Calculated properties

We ran r2SCAN+rVV10 on a film of trigonal CaMg2N2(10-11) on monoclinic As2S3(010) and found that its interfacial work of separation is 0.529 J/m2, its smallest cross-interface atomic separation is 2.51 Å and its interfacial dipole energy is -0.858 eV.

When Au3PdTi8 (No. 123) is calculated with DFT-r2SCAN, the optical absorption per unit volume of a small spherical particle in water between 400 and 700 nm is 15 μm²/μm³ and the optical absorption per unit volume of a small spherical particle in water between 700 and 1350 nm is 3.9 μm²/μm³.

We ran r2SCAN0 on Sn2TiO4 (No. 135) and found that its calculated E_gap is 2.9 eV. In the lab, it shows an optical gap of 1.5 eV (roughly, the onset of the photovoltage, at an unstated temperature, by surface photovoltage spectroscopy, on a powder).

We ran DFT-r2SCAN on a Zr/Si(110) Schottky contact and found that its interface energy per unit area is -1.91 J/m2.

When GeI2 on HgI2 is calculated with HSE06 with r2SCAN's spin-orbit shift, the calculated bandgap of HgI2 is 2.56 eV and the calculated bandgap of GeI2 is 2.66 eV.

We ran DFT-r2SCAN on Ca3Pt2Ge3 (Cmcm) and found that its elastic stiffness constant C11 is 148 GPa, its elastic stiffness constant C12 is 50.8 GPa, its elastic stiffness constant C13 is 55.1 GPa, its elastic stiffness constant C22 is 109 GPa, its elastic stiffness constant C23 is 47.3 GPa and its elastic stiffness constant C33 is 128 GPa.

When electrons in AgHoTe2 (No. 113) is calculated with r2SCAN + SOC (remark: The undoped crystal's own electrons and holes change the coefficient by 10 μV/K or more up to 10¹⁸ per cm³ at 900 K, and the second set's often at heavier doping and lower temperature too. Those values hang on the gap, and on giving electrons and holes the same relaxation time. r2SCAN usually makes a gap too narrow. In the DFT code and without spin-orbit coupling, HSE06 gives these bands a gap of 1.42 eV), the Seebeck coefficient at 900 K and a carrier concentration of 1e+18 cm⁻³ is -628 μV K⁻¹, the Seebeck coefficient at 900 K and a carrier concentration of 1e+19 cm⁻³ is -474 μV K⁻¹, the Seebeck coefficient at 900 K and a carrier concentration of 1e+20 cm⁻³ is -284 μV K⁻¹ and the Seebeck coefficient at 900 K and a carrier concentration of 1e+21 cm⁻³ is -130 μV K⁻¹.

We ran DFT-r2SCAN on In2IrMg6 (No. 189) and found that its interband ε2 at 0.5 eV is 85, its interband ε2 at 0.75 eV is 63, its interband ε2 at 1 eV is 50, its interband ε2 at 1.25 eV is 29, its interband ε2 at 1.5 eV is 28 and its interband ε2 at 2 eV is 23.

We ran DFT-r2SCAN on Ni6PtB3 (P21/m) and found that its ħω_p (intraband, unscreened) is 3.33 eV, its unscreened plasma energy (minimum over polarisation directions) is 2.99 eV, its lowest plasmon frequency is 18.86 eV, its −ε1/ε2 at 633 nm is 0.23, its total solar absorptance of an opaque surface is 39 % and its T_vis of a 10 nm film is 25 %.

When Mg3STe2 (No. 44) is calculated with GW (G₀W₀@r2SCAN), the calculated smallest valence-to-conduction band gap at the same k-point is 3.723 eV.

When angelellite (Fe4O3(AsO4)2) (P-1) (at 300 K) is calculated with r2SCAN+U, the lattice contribution to the thermal conductivity is 6.6 W/(m·K), the isotopically pure κph is 6.6 W/(m·K), the κ_lat (grain size 100 nm) is 4.3 W/(m·K), the lattice thermal diffusivity αL is 2.4 mm²/s, the CV is 2.71 MJ/(m³ K) and the specific-heat-weighted anharmonic phonon linewidth in percent of frequency is 2.1.

We ran r2SCAN+U+rVV10 on Mn2Tl3NaCl8 (No. 164) and found that its largest magnetic moment from the spin density integrated over an atomic sphere is 4.27 μ_B.

When W2MnKO8 (No. 12) is calculated with DFT-HSE06, the calculated E_gap is 3.5 eV.

When Al4Pt3PdBa2 (No. 115) is calculated with DFT-r2SCAN, the elastic stiffness constant C11 is 124 GPa, the elastic stiffness constant C12 is 66.0 GPa, the elastic stiffness constant C13 is 71.9 GPa, the elastic stiffness constant C33 is 100 GPa, the elastic stiffness constant C44 is 33.5 GPa and the elastic stiffness constant C66 is 5.5 GPa.

When K2VBr2F4 (Fmmm) is calculated with r2SCAN+U (remark: without LO-TO splitting), the highest optical phonon frequency at Γ is 603 cm^-1.

We ran DFT (LDA) on NiHfSi2 (No. 129) and found that its calculated E_gap is 0.0 eV.

We ran r2SCAN+rVV10 with HSE06 band edges on fcc Cu(110)/rhombohedral Ba2BiSbO6(10-14) (remark: this method failed a lab check: a barrier's change between two metals on one substrate) and found that its Schottky barrier height for electrons is 1.06 eV and its Schottky barrier height for holes is 1.65 eV.

We ran r2SCAN+rVV10 on Ba2CaAs2 (P21/c) (remark: without LO-TO splitting) and found that its highest optical phonon frequency at Γ is 248 cm^-1.

We ran r2SCAN+rVV10 on a film of trigonal SrMg2As2(0001) on rhombohedral Ba2NF(0001) and found that its interfacial work of separation is 1.02 J/m2, its smallest cross-interface atomic separation is 1.89 Å and its interfacial dipole energy is 0.908 eV.

When BiYO3 (No. 161) is calculated with DFT-HSE06, the calculated E_gap is 4.3 eV. Experiment gives BiYO3 (defective fluorite-type cubic, Fm-3m) a smallest direct gap of 3.6 eV (film, spectroscopic ellipsometry and optical transmission).

We ran r2SCAN+rVV10 on zinc indium selenide (ZnIn2Se4) (No. 160) and found that its mh* (ab plane) is 0.50 m₀.

When GaSc3C(111) (No. 221) (a half-occupied layer of C termination above Sc3Ga) is calculated with DFT-r2SCAN, the direction-averaged surface stress (tensile positive) is 0.0 N/m.

When a film of fcc Cu(100) on cubic NaCl(100) is calculated with r2SCAN+rVV10 (remark: this method failed a lab check: work of separation), the interfacial work of separation is 0.432 J/m2.

We ran r2SCAN+U on TaTi2Ba3O9 (No. 164) and found that its principal component of the electric field gradient at the titanium site is -1.48 ×10²¹ V/m², its asymmetry parameter η of the Ti EFG tensor is 0.00, its magnitude of CQ(Ti) is 8.85 MHz, its highest NQR transition frequency for Ti is 1.90 MHz, its principal component of the electric field gradient at the tantalum site is -0.33 ×10²¹ V/m² and its asymmetry parameter η of the Ta EFG tensor is 0.00.

When HgHI (No. 5) is calculated with r2SCAN+rVV10, the principal component of the electric field gradient at the hydrogen site is 3.22 ×10²¹ V/m², the asymmetry parameter η of the H EFG tensor is 0.00, the magnitude of CQ(H) is 0.222 MHz, the highest NQR transition frequency for H is 0.167 MHz, the principal component of the electric field gradient at the iodine site is 19.8 ×10²¹ V/m² and the asymmetry parameter η of the I EFG tensor is 0.68.

When AgRu3Y4 (No. 123) is calculated with DFT-r2SCAN, the real part of the relative permittivity at 633 nm is -5.1 and the imaginary part of the dielectric function at 633 nm is 15.

We ran M06-HF on CdMoSr2O6 (No. 225) and found that its calculated smallest valence-to-conduction band gap at the same k-point is 10.54 eV.

We ran r2SCAN+rVV10 with HSE06 band edges on Pm-3m CoAl(100) on Pmn21 Cu2HgSiS4(010) (remark: this method failed a lab check: a barrier's change between two metals on one substrate) and found that its Schottky barrier height for electrons is 0.73 eV and its Schottky barrier height for holes is 0.91 eV.

When GaYbLi (No. 187) is calculated with DFT-PBEsol, the mean atomic volume is 20 Å3/atom.

When a film of anti-ThCr2Si2-type La2BiO2(101) on cubic PbS(111) is calculated with r2SCAN+rVV10, the smallest cross-interface atomic separation is 2.69 Å.

When MnGaGe (P4/nmm) (at 300 K) is calculated with DFT-r2SCAN, the frequency at 50% cumulative lattice thermal conductivity is 63 cm^-1 and the frequency at 90% cumulative lattice thermal conductivity is 164 cm^-1.

We ran DFT-r2SCAN on an IrSi/Si(001) Schottky contact, with Ti segregated at the interface and found that its interface energy per unit area is 0.90 J/m2.